Computed values

r2SCAN predicts that InAu10Ca [Pmmm] has a plasma frequency of 4.72 eV, a rms Fermi velocity of 7.30 ×10⁵ m/s, a resistivity times mean free path of 17.8 ×10⁻¹⁶ Ω m², a lowest plasma frequency of 3.86 eV, a highest plasma frequency of 5.82 eV and a resistivity times mean free path along best axis of 13.6 ×10⁻¹⁶ Ω m². PET-OMAD-S (machine-learned potential) predicts that Al6P2AsSb3 [P3m1] has a formation energy of -0.26 eV per atom. LDA predicts that AlYO2S [P4mm] has a mean electron effective mass of 0.44 electron masses. r2SCAN gives Y5P [R-3m] a lattice constant a of 3.766 Å, a lattice constant c of 45.75 Å, a density of 4.215 g/cm³, a mean distance to the nearest neighbour of 3.168 Å and a mean distance from P to its 6 nearest neighbours of 2.728 Å. r2SCAN+U shifted to the HSE06 gap predicts that CoSi(BO3)2 [R-3] has a refractive index at long wavelengths of 1.78, an electronic permittivity of 3.16, a refractive index at 589 nm of 1.79, a birefringence at long wavelengths of 0.067, a birefringence at 589 nm of 0.069 and a Abbe number of 70. DD-r2SCANH predicts that B3 aluminium phosphide (+1% uniaxial deformation along [110]) has a computed band gap of 2.45 eV. Measurements on unstrained AlP (F-43m) find a band gap of 2.45 eV (300 K, indirect absorption edge). r2SCAN predicts that Pd2Ni2TiZrHfAs4 [Pm] has a nearest neighbours (Ni–As) of 2.35 Å, a nearest neighbours (Pd–As) of 2.47 Å, a nearest neighbours (Zr–As) of 2.60 Å, a nearest neighbours (Ti–As) of 2.64 Å and a nearest neighbours (Hf–As) of 2.68 Å. r2SCAN predicts that a Ni2UGe2(103) slab [I4/mmm] (top layer Ni, then Ge) has a work function of 4.10 eV.